Computed values

According to r2SCAN+U, Cr<sub>2</sub>RhWO<sub>8</sub> in Cmmm has a G of 110 GPa, an elastic modulus of 286 GPa, a Poisson ratio (ν) of 0.30, a density of 6.91 g cm⁻³, a bulk modulus of 234 GPa and a universal anisotropy of 1.8.
According to r²SCAN, Li<sub>2</sub>MgZnCl<sub>6</sub> in R3 has an electron effective mass in the ab plane of 0.68 m₀ and an electron effective mass along c of 0.57 m₀.
At the r2SCAN+rVV10 level, C<sub>20</sub>H<sub>20</sub>I<sub>3</sub>N<sub>4</sub>O<sub>2</sub>Re in P-1 shows a shortest H–C bond length of 1.08 angstrom, a shortest N–C bond length of 1.35 angstrom, a shortest Re–O bond length of 1.76 angstrom and a minimum I–I interatomic distance of 2.94 angstrom.
According to r²SCAN, CaScIn<sub>4</sub>O<sub>8</sub> in R3m has a CIE 1976 lightness of 33, a CIE 1976 a* coordinate of -11, a CIE b* of -3 and a C* value in CIELAB color space of 11.
According to r²SCAN, Nb2AuC in R3m has an unscreened free-carrier plasma energy ħω_p of 4.82 eV, a lowest of the three principal unscreened plasma energies of 4.44 eV, a lowest bulk plasmon energy of 16.53 eV, a −ε<sub>1</sub>/ε<sub>2</sub> at 633 nm of 0.01, an opaque-surface solar absorptance α<sub>sol</sub> of 43 % and a VLT (10 nm film) of 25 %.
In the lab, Cr2AlC (P63/mmc) shows a bulk modulus of 166 GPa (compression in a diamond-anvil cell). At the MACE-MPA-0 (machine-learned potential) level, Cr<sub>2</sub>AlC in R3m shows a B<sub>0</sub> of 173 GPa.
At the r²SCAN level, Ba2PtH6 in Cmce (at 300 K) shows a phonon thermal conductivity along b of 2.7 W m⁻¹ K⁻¹ and a lattice part of the thermal conductivity along c of 2.8 W m⁻¹ K⁻¹.
At the r²SCAN level, LiAg3O2 in Ibam shows an electric field gradient (EFG) V<sub>zz</sub> at lithium nuclei of -0.186 ×10²¹ V/m², a η<sub>Q</sub>(Li) of 0.27, a size of the Li NMR quadrupolar coupling C<sub>Q</sub> of 0.180 MHz, a frequency of the uppermost Li NQR line of 0.091 MHz, an electric field gradient (EFG) V<sub>zz</sub> at oxygen nuclei of 2.20 ×10²¹ V/m² and a η<sub>Q</sub>(O) of 0.20.
At the r²SCAN level, Zn substituting for Al (site 2 of 2) in In2AlP3 in Pm (1 in 4) shows an a-axis lattice constant of 7.029 angstrom, a cell length b of 4.059 angstrom, a c lattice constant of 10.01 angstrom, an avg. dopant–NN distance (4 neighbors) of 2.397 angstrom and a volume change per atom of -0.259 %.
According to r2SCAN+rVV10, SbBO<sub>3</sub> in C2/c has a calculated E<sub>g</sub> of 3.89 eV.
At the r²SCAN level, Au5In in C2/m shows a density of states at the Fermi level of 0.29 per eV per atom.
At the HSE06 with spin–orbit coupling level, holes in TiS<sub>3</sub> in Cmcm shows a thermoelectric power at 900 K and a carrier density of 1e+18 cm⁻³ of 567 μV/K, a thermoelectric power at 900 K and a carrier density of 1e+19 cm⁻³ of 429 μV/K, a thermoelectric power at 900 K and a carrier density of 1e+20 cm⁻³ of 241 μV/K and a thermoelectric power at 900 K and a carrier density of 1e+21 cm⁻³ of 116 μV/K.
At the r2SCAN+rVV10 level, CsLi<sub>2</sub>Cu<sub>2</sub>Br<sub>6</sub> in P-1 shows a saturation magnetization of 0.040 T and a spin polarization of the density of states at the Fermi level of -100 %.
According to r²SCAN, the (02-21) surface of WMo3 in R-3m (ending in WMo3 over WMo3) has a direction-averaged surface stress (tensile positive) of 3.2 N/m.
According to PBEsol, Fe<sub>4</sub>Zn<sub>5</sub> in I4/mmm has an EPC constant λ for minority-spin electrons of 0.30 and a spin-resolved λ<sub>tr</sub> for the minority channel of 0.29.
As measured, unstrained Cu2HgGeS4 (high-temperature orthorhombic, Pmn21) has a band gap of 1.6 eV. According to TASK, stannite Cu2HgGeS4 in I-42m (-3% biaxial strain in the (110) plane) has a calculated E<sub>g</sub> of 0.69 eV.
According to r²SCAN, InGaO<sub>2</sub>(10-10) in R-3m (t<sub>film</sub> = 4.3 Å) (remark: doubtful) has a workfunction of 4.94 eV.
In the lab, SiC (4-layer polytype, P63mc) shows a refractive index of 2.561 (in the basal plane, 300 K, Cauchy fit). In the lab, SiC (moissanite, P63mc) shows a refractive index of 2.654 (single crystal, at 755 nm, along c). According to r²SCAN, SiC in P63mc has an ordinary refractive index of 2.557 and a refractive index for light polarized along the c axis of 2.599.
At the r²SCAN level, Pd<sub>3</sub>Pt<sub>3</sub>Sn<sub>2</sub> in Pmmm shows an abs. cross section per particle volume (small sphere in water, 400–700 nm) of 11 μm²/μm³ and an abs. cross section per particle volume (small sphere in water, 700–1350 nm) of 2.2 μm²/μm³.
At the r²SCAN level, FeB<sub>4</sub> in P6<sub>3</sub>/mmc shows a spectral reflectance R(λ) at 450 nm of 38 %, a spectral reflectance R(λ) at 550 nm of 45 %, a spectral reflectance R(λ) at 633 nm of 47 % and a spectral reflectance R(λ) at 650 nm of 48 %.
According to HSE06, Al4NP2Sb in P-4m2 (+0.8% biaxial strain in the (110) plane) has a min. optical phonon freq. at Γ (imag. as negative) of 70.90 cm-1.
At the r²SCAN level, La<sub>2</sub>Mo<sub>3</sub>O<sub>12</sub>(010) in C2/c (2 O termination above 4 O) shows a direction-averaged surface stress (tensile positive) of 0.2 N/m.
According to r2SCAN with spin–orbit coupling, conduction electrons in Ba<sub>2</sub>Ag<sub>2</sub>HfSe<sub>5</sub> in C2/m (remark: The undoped crystal's own electrons and holes change the coefficient by 10 μV/K or more up to 10¹⁸ per cm³ at 600 K and up to 10¹⁹ at 900 K, and the second set's often at heavier doping and lower temperature too. Those values hang on the gap, and on giving electrons and holes the same relaxation time. r2SCAN usually makes a gap too narrow. HSE06 gives these bands a gap of 0.85 eV) has a maximum power factor divided by relaxation time at 300 K of 5.9 ×10¹⁰ W/(m K² s), a maximum power factor divided by relaxation time at 600 K of 15 ×10¹⁰ W/(m K² s) and a maximum power factor divided by relaxation time at 900 K of 22 ×10¹⁰ W/(m K² s).
At the r²SCAN level, Y<sub>5</sub>RuRh<sub>2</sub> in Pbam shows an ε<sub>2</sub>^inter(3 eV) of 17 and an ε<sub>2</sub>^inter(5 eV) of 6.1.
At the r2SCAN+U level, Li<sub>4</sub>CrOsO<sub>6</sub> in C2 shows a calculated E<sub>g</sub> of 1.56 eV.
According to HSE06 with spin–orbit coupling, holes in Sr<sub>3</sub>SiO in Pnma has a maximum power factor divided by relaxation time at 300 K of 9.1 ×10¹⁰ W/(m K² s), a maximum power factor divided by relaxation time at 600 K of 23 ×10¹⁰ W/(m K² s) and a maximum power factor divided by relaxation time at 900 K of 33 ×10¹⁰ W/(m K² s).
According to r²SCAN, WFe<sub>2</sub>Ni<sub>6</sub> in C2/m has a saturation magnetization of 0.82 T and a spin polarization of the density of states at the Fermi level of -41 %.
According to r²SCAN, Gd2SiO5 in P21/c has a shortest Si–O bond length of 1.60 angstrom and a shortest Gd–O bond length of 2.28 angstrom.
At the r2SCAN+rVV10 level, C12H12N2O16Yb2 in P-1 shows an electric field gradient (EFG) V<sub>zz</sub> at nitrogen nuclei of -7.91 ×10²¹ V/m², a η<sub>Q</sub>(N) of 0.08, a size of the N NMR quadrupolar coupling C<sub>Q</sub> of 3.91 MHz and a frequency of the uppermost N NQR line of 3.01 MHz.
At the r²SCAN level, CoPd2Pt8 in C2/m shows a ρλ along the worst axis of 10.2 ×10⁻¹⁶ Ω m² and a spin polarization of the current of -1 %.
According to r2SCAN+rVV10, FeNbTe3 in P21/m has a hull distance of 6 meV atom⁻¹, a cohesive energy per atom of 4.21 eV/atom, a density of 6.59 g cm⁻³ and a formation energy with SOC of -0.359 eV/atom.
At the r2SCAN+rVV10 level, monoclinic Bi<sub>2</sub>O<sub>3</sub> shows a magnetization M of 0.00 Bohr magnetons per atom.